Simulation summary

We ran HSE06 on monoclinic Tl2Ti4SbO24P5 [C2] and found that its average volume per atom is 13.3 A^3/atom.
When tetragonal InZn4Sr5 [P4/mmm] is calculated with r²SCAN, the average Bader volume of Sr is 22.1 Å3, the average Bader volume of Zn is 36.8 Å3 and the average Bader volume of In is 43.8 Å3.
When α-MoB(001)/cubic HfN(100) is calculated with r²SCAN+rVV10, the work of separation per unit area is 3.93 J m⁻², the shortest interatomic distance across the interface is 2.27 Å and the work function of MoB minus that of HfN is 2.47 eV.
When trigonal NbTa4VC6 [P3m1] is calculated with PBEsol, the lowest ω_opt(Γ) (< 0 if imaginary) is 80.71 cm⁻¹.
We ran r²SCAN on tetragonal Pt2Y2La [P4/mbm] and found that its avg. Bader charge (La) is 0.81 e, its avg. Bader charge (Y) is 1.65 e and its avg. Bader charge (Pt) is -2.06 e.
When YbPO4 [I41/amd] (at 600 K) is calculated with r²SCAN, the lattice contribution to the thermal conductivity is 6.1 W/m·K, the lattice thermal conductivity without isotope scattering is 6.1 W/m·K, the lattice contribution to the thermal conductivity with 100 nm grains is 4.4 W/m·K, the thermal diffusivity due to phonons is 2.0 mm²/s, the ρc_v is 3.11 MJ/(m³ K) and the anharmonic linewidth/frequency (heat-capacity-weighted, %) is 2.8.
When Fe3Pt12Al [P4/mmm] is calculated with r²SCAN (remark: not the ground state), the electronic density of states near the Fermi level (within about 0.4 eV) is 0.740 states/eV per atom, the near-E_F spin polarization is -18.96 % and the largest atomic spin magnetic moment is 3.547 μB.
We ran HSE06+D3(BJ) on neutral antisite zinc on the tin sublattice (ZnSn) in monoclinic Zn2SnCdO4 [Pm] (32-atom cell) (remark: doubtful: a label or description may not fit the structure that was computed) and found that its computed largest gap near E_F is 2.323 eV and its computed occupied-unoccupied gap is 2.323 eV.
We ran r²SCAN on CsNaAc2O4 [Cmcm] and found that its d_NN(Na–O) is 2.21 Å, its d_NN(Ac–O) is 2.46 Å and its d_NN(Cs–O) is 3.14 Å.
When orthorhombic TlRbSO4 [Cmcm] is calculated with r²SCAN, the V_zz at the S nucleus is -0.78 ×10²¹ V/m², the quadrupole asymmetry parameter for sulfur is 0.87, the modulus of the sulfur nuclear quadrupole coupling e²Qq/h is 1.31 MHz and the frequency of the uppermost S NQR line is 0.732 MHz.
We ran r²SCAN on Mg2Pt5GaB2 [P4/mbm] and found that its avg. Bader charge (Mg) is 1.68 e, its avg. Bader charge (Pt) is -0.88 e, its avg. Bader charge (Ga) is 0.70 e and its avg. Bader charge (B) is 0.17 e.
When hexagonal GaPtMn is calculated with r²SCAN+D3, the magnetic moment is 1.35 μB/atom. In experiments on GaPtMn (P63/mmc), the saturation moment per atom is 0.8767 μB (Ni2In type, powder, 4 K, VSM magnetometry).
When amorphous Zr67W28Ir5 is calculated with r²SCAN (remark: a learned potential made the glass; some cells are partly ordered), the harmonic specific heat at 100 K is 0.150 kJ/(kg K), the harmonic specific heat at 150 K is 0.177 kJ/(kg K), the harmonic specific heat at 200 K is 0.188 kJ/(kg K), the harmonic specific heat at 250 K is 0.193 kJ/(kg K), the harmonic specific heat at 300 K is 0.196 kJ/(kg K) and the harmonic specific heat at 400 K is 0.200 kJ/(kg K).
We ran r²SCAN on rhombohedral Al6C3N2 [R-3m] and found that its V_zz at the N nucleus is -0.66 ×10²¹ V/m², its quadrupole asymmetry parameter for nitrogen is 0.00, its modulus of the nitrogen nuclear quadrupole coupling e²Qq/h is 0.327 MHz and its frequency of the uppermost N NQR line is 0.245 MHz.
When monoclinic Ba2Ca2Cd2AsPBi2 [Cm] is calculated with r²SCAN, the formation energy is -1.02 eV per atom.
We ran r²SCAN+rVV10 on rhombohedral U3InK3S8 [R-3m] and found that its magnetic moment is 0.52 μB/atom.